Simulation summary

Q: What does r2SCAN give for LiAuF2 in R-3m?
A: The maximum zone-centre phonon frequency ω$_{max}$ of the modelled cell is 497.0 cm-1.

Task: estimate the r2SCAN result for La$_{4}$Os$_{6}$O$_{19}$ in I23, No. 197.
Answer: K/G 2.18, longitudinal sound velocity 5.08 km/s, v$_{t}$ 2.71 km/s, average acoustic velocity 3.03 km/s, Debye temperature T$_{D}$ 386 K and lower limit of lattice thermal conductivity 1.1 W/m-K

Task: estimate the r2SCAN+U shifted to the HSE06 gap result for Li$_{3}$Ni$_{4}$FeO$_{8}$ in P$\bar{1}$, No. 2.
Answer: n (λ = 589 nm, E at 44° to c) 2.52, n(589 nm) at 49° from the b axis 2.68 and refractive index at 589 nm for light polarized at 22° to a 2.79

Task: estimate the HSE06 with spin–orbit coupling result for CdIn$_{2}$SiAs$_{4}$ in I$\bar{4}$2m, No. 121.
Answer: Seebeck coefficient at zero doping and 600 K with 1/τ(E) ∝ DOS(E) -773 μV/K and Seebeck coefficient at zero doping and 900 K with 1/τ(E) ∝ DOS(E) -500 μV/K

Task: estimate the PBEsol result for Sr$_{2}$CrWO$_{6}$ double perovskite in I4/m, No. 87.
Answer: D$_{calc}$ 7.169 g/cm3, nearest-neighbor distance averaged over all atoms 2.102 angstrom, lattice parameter a 5.498 angstrom, c lattice constant 7.772 angstrom and mean distance d$_{avg}$ of the 6 nearest atoms from the Cr site 1.944 angstrom
Experiment gives Sr2CrWO6 (I4/m) a = 5.526, c = 7.814 Å (10 K, neutron powder diffraction).

Q: What does PBEsol give for YSc$_{3}$Pt$_{4}$Sb$_{4}$ in P$\bar{4}$3m, No. 215?
A: The electron effective mass m* is 1.14 mₑ.

Q: What does r2SCAN+rVV10 give for La$_{4}$Bi$_{2}$S$_{9}$ in Pnma, No. 62 (remark: without LO-TO splitting)?
A: The ω$_{max}$(Γ) is 324 cm-1.

Q: What does HSE06 with spin–orbit coupling give for the GaSb$_{0.1875}$P$_{0.8125}$–gallium arsenide heterointerface (substrate: GaAs(110))?
A: The CBM of GaAs relative to GaSb0.1875P0.8125 is -0.235 eV, the VBM of GaSb0.1875P0.8125 relative to GaAs is 0.002 eV, the theoretical energy gap of GaSb0.1875P0.8125 is 1.537 eV and the theoretical energy gap of GaAs is 1.304 eV.

Task: estimate the HSE06 result for Cs$_{2}$LiCrH$_{6}$ in P$\bar{3}$m1, No. 164 (spins alternating (10-10) planes).
Answer: max. atomic spin moment m$_{s}$ 2.120 μB

Task: estimate the r2SCAN result for Ti$_{2}$MnGe$_{2}$ in P4/mbm, No. 127.
Answer: mean Bader charge on titanium atoms 1.26 e, mean Bader charge on manganese atoms 0.19 e and mean Bader charge on germanium atoms -1.35 e

Task: estimate the the Boltzmann equation for a metal (r2SCAN, scaled by Ziman's formula, with PBEsol's spin-orbit correction) result for SrHf2N3 in P-3m1 (spin-orbit: if heavy).
Answer: phonon-limited resistivity at 77 K from the Ziman formula (r2SCAN, including any spin-orbit correction) 2.62 μΩ-cm

Task: estimate the r2SCAN+rVV10 and r2SCAN result for BaGeSe$_{2}$ in Pmc2$_{1}$, No. 26.
Answer: electron Fröhlich coupling constant 1.18, polaron binding energy E$_{pol}$ (electron) 24 meV, polaronic electron mass 0.61 mₑ, Fröhlich α (holes) 1.46, hole polaron binding energy 30 meV and polaronic hole mass 1.0 mₑ

Task: estimate the r2SCAN+rVV10 with HSE06 band edges result for rhombohedral calcium cyanamide (01$\bar{1}$2) deposited on fluorite calcium fluoride (110).
Answer: VBM of CaCN$_{2}$ relative to CaF$_{2}$ 4.63 eV and CBM of CaCN$_{2}$ relative to CaF$_{2}$ -0.01 eV

Q: What does HSE06 give for KV$_{2}$SbO$_{8}$ in Pnma, No. 62?
A: The theoretical bandgap is 4.6 eV.

Q: What does r2SCAN+rVV10 with HSE06 band edges give for tetragonal barium tungstate (101) deposited on monoclinic tantalum oxynitride (100)?
A: The VBM of BaWO$_{4}$ relative to TaON is -0.886 eV and the CBM of BaWO$_{4}$ relative to TaON is 2.25 eV.

Task: estimate the r2SCAN result for ScInAl$_{2}$N$_{4}$ in P$\bar{4}$m2, No. 115 (at 2.5 GPa).
Answer: softest optical mode frequency at q = 0 (negative if unstable) 118.6 cm-1